{"formula": "YAg2", "sg": "I4/mmm", "xc": "PET-OMAD-S (machine-learned potential)", "remark": "without LO-TO splitting", "highest optical phonon frequency at Γ [cm-1]": 177}
{"formula": "InScSiS", "sg": "P3m1", "xc": "vdW-DF-cx", "formation enthalpy [eV/atom]": -0.67}
{"formula": "Ga3SbTe2", "sg": "P3m1", "xc": "r2SCAN+rVV10", "crystal density [g/cm3]": 5.45, "E_compound − E_competing phases [meV per atom]": 32, "E_coh [eV/atom]": 3.13}
{"formula": "ZnRhPa", "sg": "P-6m2", "xc": "r2SCAN meta-GGA", "atomic volume [A^3/atom]": 18.3}
{"formula": "Zn3CdPdPr", "sg": "R3m", "xc": "r2SCAN meta-GGA", "remark": "4f moments left out", "net magnetic moment μ [μ_B/atom]": 0.00}
{"formula": "In2Cd(001) surface", "sg": "C2/m", "case": "t_film = 7.6 Å", "xc": "DFT (PBE)", "remark": "doubtful: it includes the strain energy of another functional's geometry", "specific surface energy [J m⁻²]": 0.24}
{"formula": "AuRbO2", "sg": "Cmcm", "xc": "r2SCAN meta-GGA", "crystal density [g/cm3]": 6.03, "E_coh [eV/atom]": 3.35, "experimental value": "density 6.2 g/cm³ (KCuO2 type, X-ray diffraction)"}
{"formula": "aurous sulfate", "sg": "Fddd", "case": "two-dimensional (2D) nanosheet, 2-layer-thick film", "xc": "MACE-MPA-0+D3(BJ) (machine-learned potential)", "cleavage energy E_cl [J m⁻²]": 0.24}
{"formula": "TlPtGd2", "sg": "P4/mmm", "xc": "r2SCAN meta-GGA", "crystal density [g/cm3]": 11.68, "E_compound − E_competing phases [meV per atom]": 29, "E_coh [eV/atom]": 4.80, "electronic DOS g(E_F) [per eV per atom]": 0.60}
{"formula": "w-aluminium nitride", "case": "+2% equibiaxial strain in (0001)", "xc": "GLLB-SC", "electron effective mass [m_e]": 0.31}
{"formula": "AlIn2PAs2", "sg": "I-4m2", "xc": "PET-OMAD-S (machine-learned potential)", "frequency of the lowest Γ-point optical mode (negative values denote imaginary frequencies) [cm-1]": 57.57}
{"formula": "rutile titania", "xc": "DFT (PBE)", "relative permittivity ε_r (electronic contribution, averaged over directions)": 7.927, "direction-averaged n(0)": 2.815, "experimental value": "electronic permittivity 7.37 (rutile, weighted mean over directions), refractive index 2.903 (rutile, at 589 nm, higher of two principal indices)"}
{"formula": "ordered Hg0.5Cd0.5O", "sg": "Cmcm", "xc": "HSE06 hybrid DFT", "calculated lowest direct bandgap [eV]": 1.71}
{"formula": "Pt2Mg3Ba", "sg": "P6/mmm", "xc": "r2SCAN meta-GGA", "net magnetic moment μ [μ_B/atom]": 0.00}
{"formula": "CsCu3O2", "sg": "P-3m1", "xc": "r2SCAN meta-GGA", "net magnetic moment μ [μ_B/atom]": 0.00}
{"formula": "strontium fluoride iodide", "sg": "Pnma", "xc": "r2SCAN meta-GGA", "calculated band gap [eV]": 4.85}
{"formula": "cobalt dibromide", "case": "two-dimensional (2D) nanosheet, parallel-stacked bilayer, Br on top of Co", "xc": "HSEsol", "remark": "doubtful: the run may have ended in a false, metastable or unconverged electronic or spin state", "calculated band gap [eV]": 3.21}
{"formula": "LiOH·3H2O", "sg": "P6_3", "xc": "r2SCAN+D4", "crystal density [g/cm3]": 1.54, "E_compound − E_competing phases [meV per atom]": 36}
{"formula": "RhYP", "sg": "P6_3/mmc", "xc": "DFT (PBE)", "crystal density [g/cm3]": 6.59, "E_compound − E_competing phases [meV per atom]": 29, "E_coh [eV/atom]": 5.72, "electronic DOS g(E_F) [per eV per atom]": 0.64}
{"formula": "LiC", "sg": "Immm", "case": "-2% equibiaxial strain in (001)", "xc": "MACE-MPA-0 (machine-learned potential)", "atomic volume [A^3/atom]": 11.4, "experimental value": "unstrained LiC (Immm): volume 11.99 Å³/atom (diffraction)"}
{"formula": "CaKAs", "sg": "P6_3/mmc", "xc": "HSEsol", "calculated lowest direct bandgap [eV]": 1.45, "crystal density [g/cm3]": 3.23, "E_compound − E_competing phases [meV per atom]": 92}
{"formula": "ScAgSe2", "sg": "R-3m", "xc": "r2SCAN+rVV10", "calculated band gap [eV]": 1.24}
{"formula": "ZnKSb", "sg": "P-6m2", "xc": "SCAN", "atomic volume [A^3/atom]": 30.7, "experimental value": "ZnKSb (P63/mmc): volume 31.24 Å³/atom (diffraction)"}
{"formula": "wurtzite gallium(III) phosphide", "xc": "GLLB-SC", "remark": "doubtful", "electron effective mass [m_e]": 0.19, "experimental value": "GaP (F-43m): electron mass 0.25 m_e (n-type, cyclotron mass, B along [100], pulsed-field cyclotron resonance)"}
{"formula": "BaPtIn2", "sg": "Cmcm", "xc": "DFT (PBE)", "crystal density [g/cm3]": 8.47, "E_compound − E_competing phases [meV per atom]": -36, "E_coh [eV/atom]": 3.66, "electronic DOS g(E_F) [per eV per atom]": 0.45}
{"formula": "calcium titanium oxide", "sg": "P4mm", "xc": "GW (G0W0@PBEsol)", "calculated smallest direct gap [eV]": 4.964, "experimental value": "CaTiO3 (orthorhombic perovskite, Pnma): smallest direct gap 3.5 eV (Gamma-Gamma, approximate)"}
{"formula": "PbYb", "sg": "P4/mmm", "xc": "DFT (PBEsol)", "resistivity ρ at 300 K [μΩ-cm]": 13.4}
{"formula": "dolomite-type SrSnB2O6", "sg": "R-3", "xc": "HSE06 hybrid DFT", "net magnetic moment μ [μ_B/atom]": 0.00}
{"formula": "trirutile WNbLiO6", "xc": "the Bethe-Salpeter equation (on r2SCAN's bands)", "lowest singlet exciton binding energy from the Bethe–Salpeter equation [eV]": 0.516, "energy separation from S_1 to the first bright excitonic state [meV]": 162, "splitting between the lowest singlet and the first non-dark singlet [meV]": 162, "total oscillator strength of the lowest bright exciton [per nm³]": 0.11, "lowest bright exciton oscillator strength for optimally polarised light [per nm³]": 0.3, "ΔE_ST [meV]": 94.8}
{"formula": "HfCsIO6", "sg": "Imma", "xc": "r2SCAN meta-GGA", "high-frequency dielectric constant ε_∞": 3.75}
{"formula": "ordered CuI0.25Cl0.75", "sg": "P-43m", "xc": "DFT (PBEsol)", "electron effective mass [m_e]": 0.19}
{"formula": "cubic aluminium arsenide", "case": "-0.8% equibiaxial strain in (111)", "xc": "DFT (PBE)", "calculated band gap [eV]": 1.40, "experimental value": "unstrained AlAs (F-43m): band gap 2.16 eV (approximate)"}